| Compound | Symmetry | System | Theory | Remark | Result | expt. |
|---|---|---|---|---|---|---|
| Ca3UO6 | R-3, no. 148 | at T = 600 K | DFT-r2SCAN | - | κph ∥ a 3.3 W m-1 K-1; κph ∥ b 3.3 W m-1 K-1; c-axis phonon thermal conductivity kph 3.1 W m-1 K-1 | - |
| rhombohedral La2NiMnO6 | R-3, no. 148 | at T = 600 K | r2SCAN+U | - | κph ∥ a 1.4 W m-1 K-1; κph ∥ b 1.4 W m-1 K-1; c-axis phonon thermal conductivity kph 1.6 W m-1 K-1 | - |
| ZrF4 | P21/c, no. 14 | at T = 600 K | DFT-r2SCAN | - | lattice thermal conductivity 2.4 W m-1 K-1; isotopically pure lattice thermal conductivity 2.4 W m-1 K-1; lattice thermal conductivity including grain-boundary scattering (100 nm grains) 2.2 W m-1 K-1; lattice thermal diffusivity 0.73 mm²/s; ρc_v 3.27 MJ/(m³ K); heat-capacity-weighted anharmonic linewidth (% of frequency) 6.0 | - |
| Mg2(BO3)F | Pnma | at 600 K | DFT-r2SCAN | - | κph ∥ a 4.5 W m-1 K-1; κph ∥ b 6.4 W m-1 K-1; c-axis phonon thermal conductivity kph 4.1 W m-1 K-1 | - |
| SrHgGeSe4 | Ama2, no. 40 | at T = 300 K | r2SCAN+rVV10 | - | lattice thermal conductivity 0.55 W m-1 K-1; isotopically pure lattice thermal conductivity 0.55 W m-1 K-1; lattice thermal conductivity including grain-boundary scattering (100 nm grains) 0.48 W m-1 K-1; lattice thermal diffusivity 0.38 mm²/s; ρc_v 1.43 MJ/(m³ K); heat-capacity-weighted anharmonic linewidth (% of frequency) 7.5 | - |
| LaV3O9 | P21/m, no. 11 | at T = 600 K | DFT-r2SCAN | - | κph ∥ a 1.1 W m-1 K-1; κph ∥ b 1.9 W m-1 K-1; c-axis phonon thermal conductivity kph 1.3 W m-1 K-1 | - |
| Ba3SrCa2Te6 | C2/m, no. 12 | at T = 300 K | r2SCAN+rVV10 | - | κph ∥ a 4.5 W m-1 K-1; κph ∥ b 4.3 W m-1 K-1; c-axis phonon thermal conductivity kph 4.2 W m-1 K-1 | - |
| Ba5Ru2O9Br2 | P63/mmc, no. 194 | at T = 300 K | DFT-r2SCAN | - | κph ∥ a 1.5 W m-1 K-1; κph ∥ b 1.5 W m-1 K-1; c-axis phonon thermal conductivity kph 0.69 W m-1 K-1 | - |
| HgAs2O6 | P-31m, no. 162 | at T = 600 K | DFT-r2SCAN | - | lattice thermal conductivity 4.4 W m-1 K-1; isotopically pure lattice thermal conductivity 4.4 W m-1 K-1; lattice thermal conductivity including grain-boundary scattering (100 nm grains) 3.9 W m-1 K-1; lattice thermal diffusivity 1.3 mm²/s; ρc_v 3.26 MJ/(m³ K); heat-capacity-weighted anharmonic linewidth (% of frequency) 2.5 | - |
| ZnO | P3m1, no. 156 | at T = 300 K | DFT-r2SCAN | - | κph ∥ a 39 W m-1 K-1; κph ∥ b 39 W m-1 K-1; c-axis phonon thermal conductivity kph 41 W m-1 K-1 | ZnO (P63mc): thermal conductivity = 54 W/(m K) (single crystal, along c, 300 K); ZnO (wurtzite, P63mc): thermal conductivity = 60 W/(m K) (in the basal plane) |
| LaBN2 | P-1, no. 2 | at T = 600 K | DFT-r2SCAN | - | κph ∥ a 2.0 W m-1 K-1; κph ∥ b 1.8 W m-1 K-1; c-axis phonon thermal conductivity kph 2.4 W m-1 K-1 | - |
| orthorhombic Nd2TiO5 | - | at T = 600 K | DFT-r2SCAN | - | lattice thermal conductivity 3.0 W m-1 K-1; isotopically pure lattice thermal conductivity 3.0 W m-1 K-1; lattice thermal conductivity including grain-boundary scattering (100 nm grains) 2.4 W m-1 K-1; lattice thermal diffusivity 1.2 mm²/s; ρc_v 2.61 MJ/(m³ K); heat-capacity-weighted anharmonic linewidth (% of frequency) 5.4 | - |
| Cs2RbMn2F7 | I4/mmm, no. 139 | at T = 300 K | r2SCAN+U | - | lattice thermal conductivity 1.6 W m-1 K-1; isotopically pure lattice thermal conductivity 1.6 W m-1 K-1; lattice thermal conductivity including grain-boundary scattering (100 nm grains) 1.3 W m-1 K-1; lattice thermal diffusivity 0.74 mm²/s; ρc_v 2.15 MJ/(m³ K); heat-capacity-weighted anharmonic linewidth (% of frequency) 5.7 | - |
| Zn2FeRh3O8 | R-3m | at 300 K | r2SCAN+U | - | κph ∥ a 34 W m-1 K-1; κph ∥ b 34 W m-1 K-1; c-axis phonon thermal conductivity kph 26 W m-1 K-1 | - |
| Ba2AgScO4 | P4/mmm, no. 123 | at T = 300 K | DFT-r2SCAN | - | κph ∥ a 3.8 W m-1 K-1; κph ∥ b 3.8 W m-1 K-1; c-axis phonon thermal conductivity kph 2.5 W m-1 K-1 | - |
| HgAl2S4 | I-4, no. 82 | at T = 600 K | DFT-r2SCAN | - | κph ∥ a 1.1 W m-1 K-1; κph ∥ b 1.1 W m-1 K-1; c-axis phonon thermal conductivity kph 1.3 W m-1 K-1 | - |
| ordered Mg0.5Hg0.5O | C2/c, no. 15 | at T = 600 K | DFT-r2SCAN | - | κph ∥ a 6.7 W m-1 K-1; κph ∥ b 4.7 W m-1 K-1; c-axis phonon thermal conductivity kph 5.9 W m-1 K-1 | - |
| CsVF4 | P2/c | at 300 K | r2SCAN+U | - | κph ∥ a 1.7 W m-1 K-1; κph ∥ b 0.71 W m-1 K-1; c-axis phonon thermal conductivity kph 1.9 W m-1 K-1 | - |
| AlCrRhO6 | P42nm, no. 102 | at T = 300 K | DFT-r2SCAN | - | κph ∥ a 18 W m-1 K-1; κph ∥ b 18 W m-1 K-1; c-axis phonon thermal conductivity kph 24 W m-1 K-1 | - |
| LiCuO | I4/mmm, no. 139 | at T = 300 K | DFT-r2SCAN | - | κph ∥ a 8.3 W m-1 K-1; κph ∥ b 8.3 W m-1 K-1; c-axis phonon thermal conductivity kph 6.7 W m-1 K-1 | - |
| BaBi2O4 | C2/m, no. 12 | at T = 300 K | r2SCAN+rVV10 | - | κph ∥ a 0.94 W m-1 K-1; κph ∥ b 5.1 W m-1 K-1; c-axis phonon thermal conductivity kph 1.3 W m-1 K-1 | - |
| Zn(OH)F | Pnma, no. 62 | at T = 300 K | DFT-r2SCAN | - | κph ∥ a 3.7 W m-1 K-1; κph ∥ b 5.4 W m-1 K-1; c-axis phonon thermal conductivity kph 3.1 W m-1 K-1 | - |
| PbSnTe2 | R3m, no. 160 | at T = 300 K | r2SCAN+rVV10 | - | κph ∥ a 1.1 W m-1 K-1; κph ∥ b 1.1 W m-1 K-1; c-axis phonon thermal conductivity kph 0.67 W m-1 K-1 | Pb0.5Sn0.5Te (alloy, Fm-3m): thermal conductivity = 0.77 W/(m K) (295 K, less the electrons' part) |
| LiSr3As2H | Pnma, no. 62 | at T = 600 K | DFT-r2SCAN | - | lattice thermal conductivity 1.2 W m-1 K-1; isotopically pure lattice thermal conductivity 1.2 W m-1 K-1; lattice thermal conductivity including grain-boundary scattering (100 nm grains) 1.0 W m-1 K-1; lattice thermal diffusivity 0.73 mm²/s; ρc_v 1.62 MJ/(m³ K); heat-capacity-weighted anharmonic linewidth (% of frequency) 5.0 | - |
| Ba2Ta15O32 | R-3 | at 600 K | DFT-r2SCAN | metallic, and in good metals electrons carry most of the heat; the lattice part leaves out scattering by electrons, so may be too high | κph ∥ a 1.5 W m-1 K-1; κph ∥ b 1.5 W m-1 K-1; c-axis phonon thermal conductivity kph 1.2 W m-1 K-1 | - |
| BaYAgSe3 | Cmcm, no. 63 | at T = 300 K | r2SCAN+rVV10 | - | lattice thermal conductivity 1.8 W m-1 K-1; isotopically pure lattice thermal conductivity 1.9 W m-1 K-1; lattice thermal conductivity including grain-boundary scattering (100 nm grains) 1.4 W m-1 K-1; lattice thermal diffusivity 1.2 mm²/s; ρc_v 1.51 MJ/(m³ K); heat-capacity-weighted anharmonic linewidth (% of frequency) 2.1 | - |
| Sr2YSbO6 | P21/c | at 300 K | DFT-r2SCAN | - | lattice thermal conductivity 3.3 W m-1 K-1; isotopically pure lattice thermal conductivity 3.3 W m-1 K-1; lattice thermal conductivity including grain-boundary scattering (100 nm grains) 2.4 W m-1 K-1; lattice thermal diffusivity 1.4 mm²/s; ρc_v 2.38 MJ/(m³ K); heat-capacity-weighted anharmonic linewidth (% of frequency) 2.5 | - |
| Y5Mo2O12 | Pmn21, no. 31 | at T = 300 K | r2SCAN+U | - | κph ∥ a 4.6 W m-1 K-1; κph ∥ b 4.5 W m-1 K-1; c-axis phonon thermal conductivity kph 3.5 W m-1 K-1 | - |
| AlRhF6 | R-3, no. 148 | at T = 300 K | DFT-r2SCAN | - | lattice thermal conductivity 20 W m-1 K-1; isotopically pure lattice thermal conductivity 20 W m-1 K-1; lattice thermal conductivity including grain-boundary scattering (100 nm grains) 12 W m-1 K-1; lattice thermal diffusivity 6.8 mm²/s; ρc_v 2.87 MJ/(m³ K); heat-capacity-weighted anharmonic linewidth (% of frequency) 1.2 | - |
| grandidierite MgAl3SiO6(BO3) | - | at T = 600 K | DFT-r2SCAN | - | κph ∥ a 4.0 W m-1 K-1; κph ∥ b 7.3 W m-1 K-1; c-axis phonon thermal conductivity kph 6.0 W m-1 K-1 | - |
| ThNBr | P4/nmm | at 300 K | r2SCAN+rVV10 | - | κph ∥ a 11 W m-1 K-1; κph ∥ b 11 W m-1 K-1; c-axis phonon thermal conductivity kph 1.5 W m-1 K-1 | - |
| L-SbOF | Pnma | at 300 K | r2SCAN+rVV10 | - | κph ∥ a 1.1 W m-1 K-1; κph ∥ b 6.8 W m-1 K-1; c-axis phonon thermal conductivity kph 1.0 W m-1 K-1 | - |